compound & method & unit-cell volume [Å³] \\
\hline
C12H8Br2O (Ccc2, 92 atoms per cell, 293 K, diffraction) & experiment & 1173 \\
SrSn (Cmcm, Z = 4, diffraction) & experiment & 271.4 \\
LiFe5O8 (P4332, Z = 4, diffraction) & experiment & 578 \\
PuOs2 (MgZn2 type, P63/mmc, Z = 4) & experiment & 212.9 \\
Cs2S3 (Cmc21, Z = 4, diffraction) & experiment & 684.3 \\
Ca2CuO2Cl2 (K2NiF4 type, I4/mmm, Z = 2, X-ray diffraction) & experiment & 223.8 \\
Pr2CuO4 (I4/mmm, 14 atoms per cell, diffraction) & experiment & 191.7 \\
C12H12F4O8Zn (P-1, 37 atoms per cell, 296 K, diffraction) & experiment & 373.4 \\
KZn2BCl2O3 (R32, hexagonal axes, 27 atoms per cell, 293 K, X-ray diffraction) & experiment & 562.7 \\
Ag5Zn8 (D8_2, I-43m, Z = 4) & experiment & 817.7 \\
CdSe (hexagonal, P63mc, 4 atoms per cell) & experiment & 113.1 \\
Cs2AgAlF6 (cubic elpasolite, Fm-3m, Z = 4, high-pressure form) & experiment & 665.1 \\
TiSe2 (P-3m1, Z = 1, diffraction) & experiment & 64.8 \\
NaBrO3 (P213, 20 atoms per cell, gamma-irradiated to 14.84 Mrad, X-ray symmetric focusing camera) & experiment & 302.2 \\
NbNi2Sn (AlCu2Mn type, Fm-3m, Z = 4, powder) & experiment & 234 \\
Ag2PdO2 (Immm, Z = 2, diffraction) & experiment & 135.6 \\